We ran HSE06 on Zr<sub>5</sub>Ge<sub>2</sub> [C2/c, monoclinic] and found that its calculated bandgap is 0.00 eV.
When RhCu<sub>5</sub> [R32, rhombohedral] is calculated with HSE12, the calculated bandgap is 0.00 eV.
When AgAlTe2 [Amm2] is calculated with r²SCAN, the calculated bandgap is 0.00 eV. Measurements on AgAlTe2 (I-42d) find a band gap of 2.3 eV.
We ran rev-vdW-DF2 on the (100) facet of Mg<sub>2</sub>TaN<sub>3</sub> [Cmc2<sub>1</sub>, orthorhombic] (5.1 Å slab) and found that its calculated bandgap is 2.23 eV.
We ran HSE06 on SrBi2TiO6 [R3] and found that its calculated bandgap is 3.97 eV.
When KUCl6 [C2] is calculated with HSE06, the calculated bandgap is 3.82 eV.
We ran r²SCAN50 on Cd<sub>2</sub>ZnSSe<sub>2</sub> [Cmc2<sub>1</sub>, orthorhombic] (under uniaxial strain of +2.4% in the [100] direction) and found that its calculated bandgap is 4.48 eV.
We ran HSE06 on MnZnCu<sub>2</sub>Te<sub>4</sub> [P-42m, tetragonal] (remark: not the ground state) and found that its calculated bandgap is 0.00 eV.